wolframite-type gallium orthotantalate / GW (G0W0@r²SCAN) / computed band gap: 5.39 eV; vs experimental value: band gap = 4.61 eV (powder, diffuse reflectance)
Na2MgRhO4 in P2/m / HSE06 hybrid DFT / computed band gap: 1.11 eV
InSn2Bi in Fm-3m, no. 225 / r²SCAN+rVV10 / computed band gap: 0.00 eV
Cs3ZnF6 in C2/m, no. 12 / HSE06 hybrid DFT / computed band gap: 0.44 eV
Y6CoCl10 in P-1, no. 2 / HSE06 hybrid DFT / computed band gap: 0.81 eV
Ta5Al3B in P6_3/mcm, no. 193 / r2SCAN meta-GGA / computed band gap: 0.00 eV
LuMgAlO4 in Pnma, no. 62 / HSE06 hybrid DFT / computed band gap: 5.88 eV
NbPt3S8 in P-3m1, no. 164 / HSE06+D3(BJ) / computed band gap: 0.00 eV
IrPd2Al4 in Cmmm, no. 65 / optB88-vdW / computed band gap: 0.00 eV
KLuS2 (potassium lutetium sulfide) in R-3m, no. 166 / HSE06 hybrid DFT / computed band gap: 3.32 eV; vs experimental value: optical gap = 4.03 eV (at room temperature, by photoluminescence excitation, on Eu-doped single-crystalline platelets)
ordered Cd0.25Zn0.75Se in R3m, no. 160, biaxially strained by -2.4% in the (11-20) plane / optB88-vdW / computed band gap: 0.72 eV; vs experimental value: Cd0.25Zn0.75Se (alloy, F-43m): band gap = 2.46 eV (film, 15 K, photoluminescence)
Mg2PN3 in Cmc2_1, no. 36, under uniaxial strain of +0.75% in the [001] direction / HSE06 hybrid DFT / computed band gap: 5.12 eV; vs experimental value: unstrained Mg2PN3 (Cmc21): band gap = 5.3 eV (powder, N K-edge X-ray emission and absorption spectroscopy)
AlNb3O6 in P6_322, no. 182 / r²SCANh / computed band gap: 2.09 eV
CaGe2Al2 in P4/nmm, no. 129 / HSE06 hybrid DFT / computed band gap: 0.00 eV
AlP3N6 in Ia-3, no. 206 / DD-RSH-CAM / computed band gap: 4.39 eV
rhombohedral aluminium carbide, [1-100] axis strained by -1.5%, remaining dimensions unchanged / HSE06 hybrid DFT / computed band gap: 2.04 eV; vs experimental value: unstrained Al4C3 (R-3m): band gap = 3.0 eV (approximate value)
ordered Rb0.5K0.5SbS2 in C2, no. 5 / r2SCAN meta-GGA / computed band gap: 1.93 eV
Ag2PbSnF8 in P2/m, no. 10 / HSE06 hybrid DFT / computed band gap: 3.69 eV
BaIn2Al2 in C2/m, no. 12, spin polarization neglected / r2SCAN meta-GGA / computed band gap: 0.00 eV
PbPu2Cl8 in C2/m, no. 12 / HSE06 hybrid DFT / computed band gap: 3.48 eV
RbMn5Se8 in C2/m / HSE06 hybrid DFT / computed band gap: 0.00 eV
Zr4Pt4PbGeSn2 in Cm, no. 8 / HSE06 hybrid DFT / computed band gap: 1.28 eV
KCaI3 in R-3 / HSE06 hybrid DFT / computed band gap: 5.17 eV
K3Bi2ScS6 in P-3m1, no. 164 / HSE06 hybrid DFT / computed band gap: 2.37 eV